{"formula": "TiVRh", "sg": "P2/c", "xc": "r²SCAN", "atomic volume [Å^3/atom]": 14.4}
{"formula": "Ti₂Ru₃P₂", "sg": "R3m", "xc": "PBEsol+U", "atomic volume [Å^3/atom]": 13.9}
{"formula": "Sr₄ZnCdP₂As₂", "sg": "Pm", "xc": "r2SCANh", "atomic volume [Å^3/atom]": 28.9}
{"formula": "Fr₂Mg₂Po₃", "sg": "C2/m", "xc": "r2SCAN+rVV10", "atomic volume [Å^3/atom]": 43.7}
{"formula": "Ca₃Li₂Zn₂P₄", "sg": "P-3m1", "xc": "HISS", "atomic volume [Å^3/atom]": 19.1}
{"formula": "potassium hydrosulfide", "sg": "P2₁/m", "xc": "HSE", "atomic volume [Å^3/atom]": 23.8}
{"formula": "BaHfBi2", "sg": "R-3m", "case": "-1% biaxial strain in the (0001) plane", "xc": "PET-OMat-S (machine-learned potential)", "atomic volume [Å^3/atom]": 34.2}
{"formula": "RhSn", "sg": "Pnma", "case": "(100) plane strained biaxially by +2.4%", "xc": "SevenNet-l3i5 (machine-learned potential)", "remark": "doubtful: it relaxed to a cell whose proportions differ from the given one's by over 8%", "atomic volume [Å^3/atom]": 19.4, "experiment": "unstrained RhSn (P213): volume 16.92 Å³/atom (diffraction)"}
{"formula": "Ba2MgInAu4Zn4", "sg": "C2/m", "xc": "HISS", "atomic volume [Å^3/atom]": 23.2}
{"formula": "C₆H₈Al₂O₄", "sg": "P-1", "case": "under uniaxial strain of +2% in the [001] direction", "xc": "rVV10", "atomic volume [Å^3/atom]": 9.9}
{"formula": "BₓCr₁₋ₓAs (x = 0.933)", "sg": "F-43m", "case": "statistically disordered mixed crystal", "xc": "r²SCAN", "atomic volume [Å^3/atom]": 14.2}
{"formula": "L10 VPt", "case": "(001) plane strained biaxially by -1%", "xc": "PET-OMat-S (machine-learned potential)", "atomic volume [Å^3/atom]": 14.1, "experiment": "unstrained VPt (P4/mmm): volume 14.08 Å³/atom (diffraction)"}